Calculated properties

compound, symmetry, system, functional, result, experiment
Co2AlB2, Cmmm, -, r2SCAN, net magnetization 0.00 μB/atom, -
HfZr2TiN4, P2/m, -, r2SCAN, intensity reflection coefficient at 450 nm 61 %; intensity reflection coefficient at 550 nm 84 %; intensity reflection coefficient at 633 nm 89 %; intensity reflection coefficient at 650 nm 89 %, -
MnTiV2O6, P1, -, HSE06, maximum absolute site-projected moment within Mn spheres 4.09 μ_B; maximum absolute site-projected moment within V spheres 1.54 μ_B, -
ScRh3C, Pm-3m, mobile electrons, HSE06 + SOC, thermopower S with 1e+18 carriers/cm³ at 900 K 61 uV/K; thermopower S with 1e+19 carriers/cm³ at 900 K 57 uV/K; thermopower S with 1e+20 carriers/cm³ at 900 K 20 uV/K; thermopower S with 1e+21 carriers/cm³ at 900 K -99 uV/K, -
V2Pd5Pt, I4/mmm, -, r2SCAN, density of electronic states g(E) within roughly 0.4 eV on either side of the Fermi level 0.927 states/eV per atom; spin polarisation in the vicinity of the Fermi level 56.38 %; highest Γ-point phonon frequency of the simulation cell 246.3 1/cm; largest local magnetic moment (spin contribution) 1.728 μ_B; energy relative to the composition-weighted average of VPt3 and VPd3 in their Pm-3m forms -18.54 meV atom⁻¹, -
Na2Zn2PAs, P-6m2, -, MS2, E_form -0.38 eV atom⁻¹, -
Mg2Lu2Pt3, R-3m, -, OFR2, density of electronic states g(E) within roughly 0.2 eV on either side of the Fermi level 0.490 states/eV per atom, -
Nb2MoRu, P4/mmm, -, r2SCAN, density of electronic states g(E) within roughly 0.2 eV on either side of the Fermi level 0.426 states/eV per atom; mean Fermi speed 4.187 10⁵ m/s, -
Ag2Sc2NpSe6, C2/m, -, HSE06, theoretical direct band gap 1.81 eV, -
RhI3, R-3, -, HSE06, theoretical direct band gap 2.14 eV; theoretical electronic band gap Eg with SOC included 1.57 eV; theoretical lowest direct energy gap with spin–orbit effects 1.73 eV, RhI3 (C2/m): optical gap 1.2 eV (powder)
SrPb2IrO6, P21/c, -, r2SCAN, DOS at the Fermi level 0.041 per eV per atom, -
Sr2CdRuO6, C2/m, -, r2SCAN, average volume per atom 13.4 Å3/atom, -
MgCu2SiSSe3, Cm, -1.6% biaxial strain in the (001) plane, SCAN+rVV10, effective mass of electrons 0.18 m_0, -
CsPuSnCl6, P312, -, r²SCAN+U, VBM-referenced center of mass of the occupied Sn 5s partial DOS -4.59 eV; Sn 5p electron count per atom (filled states) 1.2; Cl 3p electron count per atom (filled states) 5.5; VBM-referenced center of mass of the occupied Cl 3p partial DOS -2.74 eV, -
R-3c iridium trifluoride (01-12) deposited on C2/c bismuth vanadate (010), -, -, r²SCAN+rVV10, interfacial work of separation 1.75 J m⁻²; closest atomic contact across the interface 1.99 Å; dipole potential step across the interface 1.75 eV, -
K2Sc2SnO6, C2/m, -, r²SCAN shifted to the HSE06 gap, "index of refraction at 589 nm for light polarized perpendicular to the ab-plane 1.75; n (E ∥ a, λ = 589 nm) 1.87; b-axis refractive index at 589 nm 1.87", -
Cu4Ga3AlSe8, P1, -, r2SCAN, elastic stiffness constant C44 28.3 GPa; elastic stiffness constant C55 44.0 GPa; elastic stiffness constant C66 44.0 GPa; elastic stiffness constant C14 -0.5 GPa; elastic stiffness constant C15 0.1 GPa; elastic stiffness constant C16 0.0 GPa, -
Sr2ReO4, I4/m, (101) face, r2SCAN, surface energy per unit area 0.77 J m⁻², -
Sr3CuGa3, C2/m, -, r2SCAN, DOS at the Fermi level 0.66 per eV per atom, -
Ir3Ni, P-6m2, "(11-20) face, 6.7 Å slab", MACE-MPA-0 (machine-learned potential), surface energy per unit area 2.61 J m⁻², -
LiTbSe2, R-3m, Mg on Tb's site, r²SCAN with HSE06 band edges, non-4f unpaired-electron count for net charge +1 0.00; non-4f unpaired-electron count for net charge 0 1; non-4f unpaired-electron count for net charge -1 0.00, -
Mn3FeTe6, R3, -, r2SCAN, average volume per atom 26.0 Å3/atom, -
PdPtLiZn, I4/mmm, -, r2SCAN, E_form -0.59 eV atom⁻¹, -
Pd2OF3, Pm, -, r2SCAN, bulk modulus B0 92 GPa, -
Rb2CaThO4, P2/m, -, MACE-MPA-0 (machine-learned potential), frequency of the lowest Γ-point optical mode (negative values denote imaginary frequencies) 51.22 1/cm, -
LaNiGe, I4_1md, -, r2SCAN, frequency of the lowest Γ-point optical mode (negative values denote imaginary frequencies) 58.78 1/cm, -
ZrInBi2, P4/mmm, -, r²SCAN+rVV10, Im ε_inter at ħω = 0.5 eV 40; Im ε_inter at ħω = 0.75 eV 57; Im ε_inter at ħω = 1 eV 42; Im ε_inter at ħω = 1.25 eV 36; Im ε_inter at ħω = 1.5 eV 26; Im ε_inter at ħω = 2 eV 20, -
Ho2Te5O13, P-1, -, r²SCAN+rVV10, DOS effective mass m*_DOS (holes) 3.6 m_0; valence band effective density of states Nv at room temperature 1.7e+20 per cm³; splitting of the top two valence bands 0.10 eV, -
Mg2PN3, Cmc21, -, HSE06+BSE, binding energy of the lowest zero-momentum exciton 0.594 eV; refractive index at 589 nm including excitonic effects 2.107, -
LaTh4N5, I4/m, -, r2SCAN, density 10.80 g/cm3; energy above the convex hull of competing phases 11 meV atom⁻¹; cohesive energy per atom 6.87 eV atom⁻¹; DOS at the Fermi level 0.41 per eV per atom, -
DyCuSn, P6_3/mmc, -, r2SCAN, intensity reflection coefficient at 450 nm 33 %; intensity reflection coefficient at 550 nm 46 %; intensity reflection coefficient at 633 nm 60 %; intensity reflection coefficient at 650 nm 62 %, -
PrCd2, P6/mmm, "(10-10) surface, 8.8 Å film", PBEsol+U+SOC, net magnetization 1.01 μB/atom, -